Calculated properties

NiCoFe, (010)-oriented slab, about 9 Å thick (on the ordered crystal's own axes), with Ru for the outermost Fe / DFT (r2SCAN) / magnetic moment 1.54 μB per atom
B2 YAu (space group Pm-3m) / RPBE / computed band gap 0.00 eV
Ba$_2$KNPo (space group Cmcm) / r²SCAN+rVV10 / density 5.33 g/cm³ / energy above competing phases 19 meV/atom / cohesive energy 3.57 eV/atom
ZnInO$_4$B (space group C2/m) / hybrid DFT (HSE06) / computed least direct gap 4.20 eV
Ag2Se (space group P63/mmc) / DFT-PBE / formation energy 0.06 eV per atom; vs expt.: Ag2Se (P212121): formation enthalpy -43 kJ/mol (298 K, thermochemical tables)
LiBiSe2 (space group R-3m) / DFT-PBEsol / volume 23.4 Å³ per atom
Li$_2$C$_3$Se (space group R32) / DFT (r2SCAN) / volume 14.6 Å³ per atom
CuWTa$_2$ (space group P4/mmm) / MACE-MPA-0 (machine-learned potential) / lowest optical phonon at the zone centre (negative if imaginary) 87.56 cm⁻¹
CoFe$_2$Si (space group P4/nmm) / DFT (r2SCAN) / magnetic moment 1.43 μB per atom; vs expt.: CoFe2Si (F-43m): saturation moment per atom 1.22 μB (polycrystal, 5 K, SQUID magnetometry at 5 T)
Cd- and Te-doped GaSe (N_Cd = 10^17.3 cm⁻³, N_Te = 10^20.7 cm⁻³, T$_{growth}$ = 900 °C, anion share = 0.8) / VASP (PBEsol with hybrid band edges) / log10 of the holes per cm³ 15.67 / log10 of the compensating charge per cm³ 17.12 / log10 of the solubility per cm³ 18.29 / supersaturation -0.255 eV
ordered LiMg$_{0.5}$Cd$_{0.5}$Sb (space group P$\bar{4}$m2) / a calculation of effective masses (r²SCAN on HSE06's structure, without spin-orbit coupling) / hole mass in the lightest direction 0.37 mₑ / hole mass in the heaviest direction 0.42 mₑ / holes' distance to the next band at their edge 0.00 eV / electrons' least distance to the next band, among the states near their edge 0.00 eV / holes' least distance to the next band, among the states near their edge 0.00 eV / mean mass of the heavier carrier in r2SCAN 0.38 mₑ
LiAlC$_2$N$_4$ (space group C2/m) / rev-vdW-DF2 / density 2.41 g/cm³ / energy above competing phases 34 meV/atom
PbAg$_3$ (space group Pm$\bar{3}$m) / DFT-PBE / volume 20.7 Å³ per atom
Sr3BiO3Br3 (space group R3m) / HSEsol / volume 24.0 Å³ per atom
ReCsI$_2$Cl$_2$ (space group C2/c) / DFT (r2SCAN) / largest atomic moment 2.35 μB / magnetisation 0.00 T / lead of parallel spins over the best other order -39 meV per magnetic atom
PdLuGe (space group P$\bar{6}$2m) / DFT (r2SCAN) / share of sunlight that a flat surface absorbs 47 % / plasmonic quality −ε1/ε2 at 633 nm 0.06 / reflectance at 633 nm 59 % / transmittance of daylight through a film 10 nm thick 26 %
D022 VAl3 (space group I4/mmm), -0.8% uniaxial strain along [110] / DFT-PBE / mean Fermi velocity 2.162 10⁵ m/s / energy relative to the unstrained cell 0.851 meV/atom / uniaxial stress, positive in tension -2.370 GPa
HfNa$_2$F$_6$ (space group P2$_1$/c) / DFT (r2SCAN) / density 4.91 g/cm³ / energy above competing phases 7 meV/atom / cohesive energy 5.19 eV/atom
SrCdSiS4 (space group Ama2) / DFT (r2SCAN) / magnetic moment 0.00 μB per atom
BeCd$_2$Se$_3$ (space group I$\bar{4}$m2) / DFT (LDA) / elastic constant C13 56.68 GPa / elastic constant C33 95.15 GPa / elastic constant C44 29.00 GPa / Poisson's ratio (Hill average) 0.343 / longitudinal speed of sound in a polycrystal 4.116 km/s / transverse speed of sound in a polycrystal 2.011 km/s
VCoSi (space group F-43m), +2% uniaxial strain along [001] / GW (G0W0 from PBE) / computed smallest direct gap 1.666 eV
YbTe (space group F-43m) / DFT-PBE / formation energy -1.23 eV per atom
ordered Na$_{0.25}$Li$_{0.75}$Br (space group Pm$\bar{3}$m) / DFT-PBE / mean electronic relative permittivity 3.220 / long-wavelength refractive index (mean over directions) 1.794 / birefringence (extraordinary less ordinary index) 0.000
PbMg6O8 (space group Cmmm) / DFT (r2SCAN) / formation energy -2.47 eV per atom
α-Ga$_2$O$_3$ / DFT-PBE / shear modulus 86.7 GPa / Young's modulus 227 GPa; vs expt.: Ga2O3 (R-3c): Young's modulus 283.4 GPa (film, (0001) face, nanoindentation); Ga2O3 (β, C2/m): shear modulus 88 GPa (single crystal)
SnSbTe (space group P3m1) / DFT (r2SCAN) / formation energy -0.16 eV per atom
VMoWS$_6$ (space group Cm), two-dimensional crystal, 2 layers / vdW-DF-cx / cleavage energy 0.53 J/m²
HfTe (space group P$\bar{6}$m2) / DFT-PBEsol / volume 22.7 Å³ per atom
TaSi2 (space group I4/mmm) / r²SCAN+rVV10, for the best-conducting or the mean polarisation (remark: above a zero of ε1 at 1.41 eV that is too damped to count) / energy of the lowest plasmon for the best-conducting or the mean polarisation 20.90 eV
Ti (space group P6/mmm), +0.5% uniaxial strain along [1-100] / EAM (force field) / energy relative to the unstrained cell 0.168 meV/atom / uniaxial stress, positive in tension 0.591 GPa
GaSc$_2$N$_3$ (space group P$\bar{3}$m1) / DFT-PBEsol / shear modulus (Hill average) 118.2 GPa / Young's modulus (Hill average) 300.1 GPa / elastic constant C11 424.1 GPa / elastic constant C12 132.5 GPa / elastic constant C13 102.2 GPa
ordered InSe$_{0.5}$S$_{0.5}$, two-dimensional crystal, two layers, parallel, Se over S / PET-OMAD-S+D3(BJ) (machine-learned potential) / binding energy of the two layers 0.301 J/m²